DFT results

minium (Pb₃O₄), Hᵢ center by hybrid DFT (HSE06) => (+/−) defect level above the top of the valence band 1.72 eV, (+/−) defect level below the bottom of the conduction band 0.38 eV
La₃In₄Ge (I4/mcm) by DFT (r2SCAN) => Ge NQCC (absolute value) 5.14 MHz, highest Ge NQR frequency 0.857 MHz
TaOsAgO₆ (P312), +2% biaxial strain in the (0001) plane by DFT (r2SCAN) => out-of-plane strain ε⊥ for the (0001) orientation -2.094 %
Ca2Ge3O8 (C2/m) by DFT (r2SCAN) => dNN(Ge–O) 1.87 angstrom, dNN(Ca–O) 2.27 angstrom
NbMnPt₆ (P4/mmm) by r²SCAN with spin–orbit coupling => Nb orbital moment for magnetization along the c axis 0.006 μB, Nb orbital moment for magnetization along the a axis 0.008 μB
MgCoCuZn₂As₃ (R3m) by r²SCAN+rVV10 => ρ_calc 6.06 g/cm3, E_compound − E_competing phases 141 meV atom⁻¹, atomization energy per atom 3.14 eV atom⁻¹, density of states at the Fermi level 0.22 per eV per atom
AgPd₂Te₆ (C2/m) by r²SCAN+rVV10 => electron occupation of the 4d subshell per silver atom 9.8, Ag 4d-band center vs. EF (occupied states) -4.66 eV, electron occupation of the 4d subshell per palladium atom 9.1, Pd 4d-band center vs. EF (occupied states) -3.76 eV, electron occupation of the 5s subshell per tellurium atom 1.9, Te 5s-band center vs. EF (occupied states) -11.55 eV
AmI₅ (Cm) by hybrid DFT (HSE06) => calculated Eg 0.8 eV
cubic Rb₃Bi by r²SCAN+rVV10 shifted to the HSE06 gap => direct-transition absorption coefficient α(589 nm) 17 per μm, limiting efficiency of a 0.5-micrometre-thick solar cell based on the direct absorption spectrum 18.0 %
LaPt₃ (Pm-3m) by OFR2 => volume per atom 18 A^3/atom [experimental value: volume 16.91 Å³/atom (diffraction)]
ZrTaCo₂Ni₂ (Imm2) by DFT (PBEsol) => ρ_calc 10.97 g/cm3, average nearest-neighbor distance 2.506 angstrom, cell length a 4.735 angstrom, unit-cell edge length b 4.802 angstrom, c lattice constant 6.755 angstrom, avg. distance from Co to its 6 NNs 2.391 angstrom
ZnWO₄ (I4₁/a) by LC-ωPBE => calculated smallest direct gap 8.810 eV
MgZnAl₃ (P2₁/m) by DFT (r2SCAN) => unscreened plasma frequency 7.07 eV, square root of the mean-square Fermi velocity 9.24 ×10⁵ m/s, bulk resistivity × electron mean free path 9.80 ×10⁻¹⁶ Ω m², ωp,min 6.62 eV, maximum Drude plasma frequency 7.67 eV, product of bulk resistivity and mean free path (ρ0λ) along the optimal axis 8.50 ×10⁻¹⁶ Ω m²
RhTiRuSe₄ (Cm) by DFT (r2SCAN) => electron occupation of the 4p subshell per selenium atom 4.3, Se 4p-band center vs. EF (occupied states) -4.45 eV
MgZrCo₄ (F-43m) by DFT (r2SCAN) => lowest ω_opt(Γ) (< 0 if imaginary) 134.7 cm⁻¹
RhPt₅Sn₂ (Pbam) by DFT (r2SCAN) => electron occupation of the 5p subshell per tin atom 2.5, Sn 5p-band center vs. EF (occupied states) -5.17 eV